[r2SCAN with HSE06 band edges] ordered Hf0.875Zr0.125O2 [P-1], Al(Hf), 2i Wyckoff site with reduced coordinates (0.33, 0.09, 0.97): photoluminescence linewidth at 300 K for recombination of a conduction-band electron with the defect in charge state 0 = 0.68 eV
[r²SCAN] AuNaSe2 [P2_1/c]: band gap pressure coefficient = -6.7 meV/GPa, theoretical derivative of the band gap with respect to ln V = 0.19 eV, theoretical direct-gap volume deformation potential aV = 0.83 eV, B = 28.3 GPa
[r2SCAN+rVV10] AsF5H6N2 [Ama2]: number of electrons in occupied 4s states per As atom = 1.6, occupied As 4s band centre relative to the VBM = -5.94 eV, number of electrons in occupied 4p states per As atom = 1.3, occupied As 4p band centre relative to the VBM = -3.69 eV, number of electrons in occupied 2p states per N atom = 3.8, occupied N 2p band centre relative to the VBM = -6.06 eV
[r2SCAN+rVV10] K3Se3Si [C2/m]: rigidity modulus = 13.7 GPa, Young's modulus = 34.1 GPa, Poisson coefficient = 0.25, calculated density = 3.02 g/cm³, B = 22.2 GPa, universal anisotropic index = 0.50
[r²SCAN] Al6La5Y [Immm] (remark: metallic, and in good metals electrons carry most of the heat): B/G = 1.78, longitudinal sound velocity = 4.38 km/s, shear wave velocity = 2.48 km/s, Debye-averaged speed of sound = 2.76 km/s, Debye temp. = 274 K, lower limit of lattice thermal conductivity = 0.58 W/m·K
[optPBE-vdW] Al8Cu3IrRu4 [Amm2]: ΔEf = -0.58 eV per atom
[r²SCAN] Nb2Rh3Zn [P4/mmm]: rigidity modulus = 74.1 GPa, Young's modulus = 200 GPa, Poisson coefficient = 0.35, calculated density = 10.4 g/cm³, B = 218 GPa, universal anisotropic index = 0.35
[r2SCAN+D3(BJ)-ATM] CuCNS [P63mc], -0.5% biaxial strain in the (10-10) plane: theoretical minimum vertical band gap = 2.643 eV; vs observed: CuCNS (rhombohedral beta-CuCNS, R3m): smallest direct gap 3.84 eV (film, UV-vis absorption)
[r²SCAN] AlGaSc3 [Cmcm]: EFG Vzz (Ga) = -1.52 ×10²¹ V/m², EFG asymmetry (Ga) = 0.13, magnitude of the Ga quadrupole coupling constant = 6.27 MHz, highest nuclear quadrupole resonance frequency of gallium = 3.14 MHz, EFG Vzz (Al) = -0.48 ×10²¹ V/m², EFG asymmetry (Al) = 0.09
[r2SCAN+rVV10] SrCd2Cl6 [P-31m]: bulk modulus B0 = 37 GPa
[r2SCAN with spin–orbit coupling] BaO2 [Cmce], conduction-band electrons: Seebeck coefficient α for a doping density of 1e+18/cm³ at 600 K = -776 uV/K, Seebeck coefficient α for a doping density of 1e+19/cm³ at 600 K = -577 uV/K, Seebeck coefficient α for a doping density of 1e+20/cm³ at 600 K = -379 uV/K, Seebeck coefficient α for a doping density of 1e+21/cm³ at 600 K = -184 uV/K
[r²SCAN] quartz (O2Si) [P3_221], nearest-neighbor Na(i)–Zr(Si) pair: metastable E(+1/0) - E_VBM = 5.55 eV
[r2SCAN+rVV10] C11H13FN2O5 [P-1]: bulk modulus B0 = 19 GPa
[PBEsol] Cu2InAlO4 [P2/m]: polycrystalline transverse sound velocity = 3.061 km/s, Debye temperature derived from elastic moduli = 450.5 K
[r²SCAN] Cu2PSe4 [I-42m], (101) face, Se-terminated, with Cu beneath: surface energy per unit area = 0.27 J/m2
[r²SCAN] AgCa2Pd2 [C2/c]: average atomic basin volume of calcium from Bader analysis = 14.4 Å³, average atomic basin volume of palladium from Bader analysis = 26.7 Å³, average atomic basin volume of silver from Bader analysis = 26.2 Å³